Computed values

Formula & Space group & System & Functional & Remark & Result & experiment \\
\hline
Rh5InAl4 & No. 123 & - & PET-OMat-S (machine-learned potential) & - & elastic constant C44 82.88 GPa; Poisson's ratio (Hill average) 0.294; longitudinal speed of sound in a polycrystal 5.774 km/s; transverse speed of sound in a polycrystal 3.118 km/s; elastic Debye temperature 427.6 K & - \\
bcc elemental potassium & - & - & revTPSS & from a calculation that gave no moduli & elastic constant C44 2.6 GPa; elastic constant C66 2.6 GPa & C44 = 1.88 GPa (single crystal) \\
Hf4C3 & No. 166 & - & SevenNet-l3i5 (machine-learned potential) & - & elastic constant C44 92.78 GPa; Poisson's ratio (Hill average) 0.272; longitudinal speed of sound in a polycrystal 5.359 km/s; transverse speed of sound in a polycrystal 2.999 km/s; elastic Debye temperature 409.8 K & - \\
K2Na2PoTe & P4/nmm & 2 + 2 superlattice & PET-MAD-S 1.6 (machine-learned potential) & - & elastic constant C44 9.14 GPa; Poisson's ratio (Hill average) 0.259; longitudinal speed of sound in a polycrystal 2.908 km/s; transverse speed of sound in a polycrystal 1.659 km/s; elastic Debye temperature 166.9 K & - \\
SnZnS2 & P3m1 & - & rev-vdW-DF2 & - & elastic constant C44 11.00 GPa; Poisson's ratio (Hill average) 0.278 & - \\
Nb3Si5C8 & No. 156 & - & SevenNet-l3i5 (machine-learned potential) & - & elastic constant C44 48.70 GPa; Poisson's ratio (Hill average) 0.326; longitudinal speed of sound in a polycrystal 8.106 km/s; transverse speed of sound in a polycrystal 4.122 km/s; elastic Debye temperature 603.1 K & - \\
GeSi11 & P-4m2 & - & PET-OMat-S (machine-learned potential) & - & elastic constant C44 70.56 GPa; Poisson's ratio (Hill average) 0.217; Vickers hardness (empirical estimate) 8.921 GPa; longitudinal speed of sound in a polycrystal 7.995 km/s; transverse speed of sound in a polycrystal 4.807 km/s; elastic Debye temperature 577.0 K & - \\
ZrNbSi2P2 & No. 99 & - & PET-OMAD-S (machine-learned potential) & - & elastic constant C44 69.64 GPa; Poisson's ratio (Hill average) 0.239; longitudinal speed of sound in a polycrystal 7.059 km/s; transverse speed of sound in a polycrystal 4.134 km/s; elastic Debye temperature 544.4 K & - \\